DFT results

C4H12AgNS5 (Cc); r2SCAN+rVV10; nearest neighbours (C–H): 1.09 Å; nearest neighbours (C–N): 1.49 Å; nearest neighbours (S–S): 2.05 Å; nearest neighbours (Ag–S): 2.52 Å
(Ta2O5)0.632(Bi2O3)0.198(Al2O3)0.057(WO3)0.113 glass; r2SCAN+rVV10 (remark: a learned potential made the glass); electronic dielectric constant: 4.38; static dielectric constant: 22.0
Al4NbTi (Amm2); r2SCAN+SOC; volume: 15.9 Å³/atom
CrIn3Mg2S8 (R-3m); r2SCAN and HSE06; electronic permittivity: 5.75; ionic permittivity: 5.05; refractive index: 2.40; birefringence: 0.074; reflectance below the gap: 0.169; electronic polarisability: 44.2 Å³ per formula unit
ilmenite CdSnO3 (R-3), (10-14) surface, ending in O over 2 O, from the bulk band edges; HSE06; surface electron affinity: 5.40 eV
CsAgCmSe3 (Cmcm); r2SCAN+rVV10; field gradient Vzz (Cs): 5.76 ×10²¹ V/m²; field gradient's asymmetry (Cs): 0.06; quadrupole coupling size (Cs): 0.478 MHz; highest NQR line (Cs): 0.102 MHz; field gradient Vzz (Ag): -3.38 ×10²¹ V/m²; field gradient's asymmetry (Ag): 0.21
C15H9N (Fdd2); r2SCAN+rVV10 shifted to the HSE06 gap; theoretical onset above band gap: 0.46 eV; onset of direct absorption at 10 per μm: 3.41 eV; direct absorption at 589 nm: 0.00 per μm
InSe(110) slab (Pnnm), Se-terminated, with Se and In beneath; r2SCAN+rVV10; surface energy: 0.53 J/m2
VMnMg2O6 (P1); r2SCAN+U; effective density of valence states at 300 K: 4e+19 per cm³; distance to the next valence band of its spin: 1.22 eV; distance to the valence top of the other spin: 1.50 eV
Si0.9375Sn0.0625/Si0.71875Ge0.28125, (001) orientation, at the in-plane lattice constant of Si0.71875Ge0.28125; HSE06 + spin-orbit coupling; electron barrier from the first layer into the second: 0.091 eV; hole barrier from the first layer into the second: -0.043 eV; theoretical first layer's gap: 0.963 eV; theoretical second layer's gap: 1.011 eV
CuZnBaSi (R3m); PBEsol; formation energy: -0.25 eV/atom
Ni2MgO3 (P-3m1), at T = 300 K; r2SCAN+U; median free path (heat carriers): 53 nm; median speed (heat carriers): 4.1 km/s; median lifetime (heat carriers): 12 ps
Al0.375Ga0.625As0.5P0.5/Ge on Ge(110); HSE06 + spin-orbit coupling (remark: this method failed a lab check: barrier for electrons); electron barrier from the first layer into the second: -0.252 eV
Al2Te2S (P-3m1); r2SCAN+rVV10; formation energy: -0.64 eV/atom
RuMnCaO6 (P312); r2SCAN+U; unscreened plasma energy of free electrons: 0.72 eV; least unscreened plasma energy over polarisations: 0.59 eV; lowest plasmon: 0.52 eV; width of clear window above plasmon: 0.94 eV; sunlight absorbed by an opaque piece: 74 %; daylight through a 10 nm film: 51 %
RhNiAsO6 (P-31c); r2SCAN+U; rms displacement along one axis at 0 K (Ni): 0.040 Å; rms displacement along one axis at 0 K (Rh): 0.029 Å; rms displacement along one axis at 0 K (As): 0.034 Å; rms displacement along one axis at 0 K (O): 0.051 Å
RhNi2Se6 (C2/m); r2SCAN+rVV10; elastic constant (C46): 12.3 GPa
Y2GeBrCl (C2/m); MN12-SX; theoretical band gap: 0.63 eV
MoBaO4 (P21/m), O monovacancy (V(O)), reduced coordinates (0.8, 0.25, 0.79), position 2e; r2SCAN with HSE06 band edges (remark: further charges may be stable); emission width at 300 K (hole capture at charge +1): 0.67 eV
Nb5B6(010) (Cmmm)/Li2ZrF6(10-11) (P-31m) interface; r2SCAN+rVV10 (remark: this method failed a lab check: work of separation); work of separation: 1.17 J/m²
CuInZrS3 (Cmcm), electrons; HSE06 + spin-orbit coupling; highest power factor over relaxation time (300 K): 19 ×10¹⁰ W/(m K² s); highest power factor over relaxation time (600 K): 38 ×10¹⁰ W/(m K² s); highest power factor over relaxation time (900 K): 57 ×10¹⁰ W/(m K² s)
AlGaPd2Sr(101) slab (P4/nmm), terminated by half a layer of Sr, with PdGa beneath; r2SCAN; tensile surface stress averaged over directions: 0.9 N/m
VLiRb2S4 (Fddd); r2SCAN+rVV10; volume: 27.1 Å³/atom [experiment: volume = 27.53 Å³/atom (diffraction)]
Y3Ir2Si (Pnma); r2SCAN; nearest neighbours (Ir–Si): 2.34 Å; nearest neighbours (Y–Ir): 2.84 Å